Simulation summary

Compound & Space group & Case & measured & Theory & Bulk resistivity at room temperature [μΩ cm] \\
\hline
Ni₂YB₂C & I4/mmm, #139 & - & resistivity = 50 μΩ cm (polycrystal, 300 K, four-probe) & PBEsol & 29 \\
HfZr3N4 & P-6m2 & - & - & PBEsol & 14 \\
K & Im-3m & - & resistivity = 6.15 μΩ cm (273 K) & r2SCAN & 3 \\
MoRu3 & P-6m2 & - & - & r2SCAN & 18 \\
half-Heusler BiNiZr & - & - & - & r2SCAN & 52 \\
delta-TiN & - & uniaxial strain ε = +1.2% along [001] & unstrained TiN (rock-salt, Fm-3m): resistivity = 25 μΩ cm & r2SCAN & 18 \\
Al₂RhRu & P4/mmm, #123 & periodic 1/1 multilayer & - & PBEsol & 6 \\
RuCu2Al & F-43m & on the lattice of NiCu2Al & - & PBEsol & 7 \\
GaNi₄Sr & P6̄m2, #187 & - & - & PBEsol & 25 \\
rutile-type IrO₂ & - & - & resistivity = 50 μΩ cm (300 K) & PBEsol & 8 \\
RuIr & P4/mmm & - & - & r2SCAN & 7 \\
Pt₂Li₂H₃ & Pmmm, #47 & - & - & PBEsol & 4 \\
MoVC2 & P-3m1 & - & - & PBEsol & 34 \\
ScCu2Si2 & I4/mmm & - & - & PBEsol & 10 \\
B2 AlRu & Pm3̄m, #221 & biaxial ε∥ = -3%, (001) plane & unstrained AlRu (Pm-3m): resistivity = 14.3 μΩ cm (polycrystal, 300 K, van der Pauw) & PBEsol & 6 \\
Cr3Si-type Mo₃Si & - & - & resistivity = 21.6 μΩ cm (cubic) & r2SCAN & 13 \\